DFT results

[r²SCAN] Zr2LiPTe2 (R-3m): atomic volume = 23 Å3/atom
[r²SCAN] ZnNi2Mn2 (Imm2): density ρ = 7.70 g cm⁻³, formation energy with respect to competing phases = 21 meV atom⁻¹, atomization energy per atom = 3.68 eV/atom, density of states at the Fermi level = 0.41 per eV per atom
[r²SCAN+rVV10] MnLaSbN (P4/nmm): density ρ = 6.20 g cm⁻³, formation energy with respect to competing phases = 309 meV atom⁻¹, atomization energy per atom = 4.60 eV/atom, density of states at the Fermi level = 0.67 per eV per atom
[r²SCAN+rVV10] AlLiCs2Cl6 (Fm-3m): lowest Γ-point optical vibrational wavenumber = 65 cm⁻¹, maximum phonon frequency ω_max at Γ (with NAC) = 371 cm⁻¹, average frequency ω_avg of the polar lattice vibrations = 114 cm⁻¹
[r²SCAN] TlPd (P6/mmm): phonon-limited electrical resistivity at room temperature in the lowest-resistivity direction = 8.22 μΩ cm, ρ_max/ρ_min over crystal directions = 5.52, electrical resistivity due to phonon scattering at 77 K, calculated with Ziman's formula and the r2SCAN functional = 3.97 μΩ cm, phonon-limited temperature coefficient of resistivity α (r2SCAN, 300 K) = 0.341 % per K, τ_Drude (300 K, r2SCAN) = 9.7 fs, Drude plasma frequency calculated with r2SCAN = 5.27 eV
[GGA-PBEsol] Ru5Ir (R32): min. optical phonon freq. at Γ (imag. as negative) = 160.6 cm⁻¹, phonon-limited in-plane resistivity ρ_ab at room temperature = 7.974 μΩ cm, ρ_ph(300 K) along c = 6.108 μΩ cm, λ_ep = 0.417, electron mean free path at room temperature = 8.423 nm
[r²SCAN] AgKTe (P6_3/mmc): high-frequency dielectric constant ε_∞ (r2SCAN) = 6.68
[r²SCAN] Y2Mg4Ga2Si (Pm): atomic volume = 21 Å3/atom
[r²SCAN] UK4O5 (P-1): density ρ = 4.39 g cm⁻³, formation energy with respect to competing phases = -42 meV atom⁻¹, atomization energy per atom = 4.78 eV/atom
[PET-OMAD-S (machine-learned potential)] Cd4SrBaAs4 (C2/m): atomic volume = 26 Å3/atom
[r²SCAN+rVV10] GeO2 (P2/m): compression modulus = 71 GPa [observed: GeO2 (amorphous): bulk modulus 23 GPa]
[GW (G0W0 from r²SCAN)] orthorhombic SnCsBr3, start: r²SCAN: calculated VBM–CBM gap = 1.9 eV
[r²SCAN+U] Lu2SrO4 (Fd-3m): magnetic moment per atom = 0.0 μB per atom
[HSE] CsSb4O6I (P6/mmm): calculated minimum direct energy gap = 3.62 eV
[HSE] K3TlF4 (Pm-3m): calculated minimum direct energy gap = 5.17 eV
[r²SCAN] TiBeB4 (Immm): ω_max(Γ) without LO-TO splitting = 933 cm⁻¹, frequency of the lowest-lying optical mode = -180 cm⁻¹
[r²SCAN+rVV10] HgCs6Se4 (P6_3mc): hydrostatic piezoelectric strain constant = 10.5 pC/N, minimum principal piezoelectric strain coefficient for a field along the polar axis = -17.1 pC/N, maximum shear piezoelectric coefficient = 47.5 pC/N, largest squared coupling factor of the thickness-shear mode = 10.7 %
[r²SCAN] AuCu3Y4O12 (Pm): formation energy = -2.2 eV/atom
[GGA-PBEsol] In2PSb(11-20) surface (R3m), film thickness 4.4 Å: average nearest-neighbor distance ⟨d_NN⟩ = 2.568 Å, geometric slab thickness excluding atomic radii = 3.163 Å, shortest interatomic distance d_min = 2.490 Å
[GGA-PBE] GaIrNbLi (F-43m): density ρ = 10.28 g cm⁻³, formation energy with respect to competing phases = -142 meV atom⁻¹, atomization energy per atom = 5.23 eV/atom
[r²SCAN+U+rVV10] Mo2MnI8 (C2/m): density ρ = 5.14 g cm⁻³
[phonons alone in PBEsol, at 300 K] LiBaSn2 (Cmcm): electron mean free path at room temperature = 3.1 nm
[LAK] antifluorite Mg2Sn (Fm-3m), at 0.5 GPa: calculated VBM–CBM gap = 0.0 eV [observed: Mg2Sn (Fm-3m) at ambient pressure: band gap 0.35 eV (an indirect gap, extrapolated to 0 K)]
[GGA-PBEsol] CsSc3Bi2Te2 (P3m1): electrical resistivity at 300 K = 55 μΩ cm
[r²SCAN] K2CN2 (C2/m): ω_max(Γ) without LO-TO splitting = 2012 cm⁻¹, frequency of the most intense Raman mode in the 120–400 cm⁻¹ range = 180 cm⁻¹, Raman efficiency of the most intense line between 120 and 400 cm⁻¹ = 112.2 10⁻⁹ per cm and steradian, total Raman efficiency S_tot in the 120–400 cm⁻¹ window without LO lines = 227.1 10⁻⁹ per cm and steradian, Raman area ratio A_peak/A_total (strongest peak within 120–400 cm⁻¹ over full spectrum) = 27 %
[SevenNet-l3i5 (machine-learned potential)] NbTaN (P3m1): compression modulus = 253 GPa
[PET-MAD-S 1.6 (machine-learned potential)] Sn2AuCu2Ag (I4mm), -1% biaxial strain parallel to (100): energy relative to the unstrained structure = 1.416 meV atom⁻¹, mean biaxial stress (tension positive) = -1.309 GPa
[r²SCAN] rock-salt NbC, +1.5% uniaxial deformation along [001]: resistivity–mean free path product in the basal plane = 7.163 10⁻¹⁶ Ω m², ρλ along the c-axis = 7.302 10⁻¹⁶ Ω m², energy relative to the unstrained structure = 4.528 meV atom⁻¹, uniaxial stress (tension positive) = 8.583 GPa
[r²SCAN] Pt2CeSi2 (P4/nmm): elastic shear modulus = 55.4 GPa, E-modulus = 148 GPa
[r²SCAN] Cr3AlS6 (Pna2_1): density ρ = 3.47 g cm⁻³, formation energy with respect to competing phases = 87 meV atom⁻¹, atomization energy per atom = 4.20 eV/atom
[r²SCAN] CsCl-type ZnY, uniaxial [001] strain of +3%, laterally clamped: electrical resistivity at 300 K = 40 μΩ cm [observed: unstrained ZnY (β' (ordered beta-brass type), Pm-3m): resistivity 30 μΩ cm (single crystal, 298 K, approximate value)]
[r²SCAN] AuCu3-type In3Y (Pm-3m), same cell size and shape as YSn3: compression modulus = 47 GPa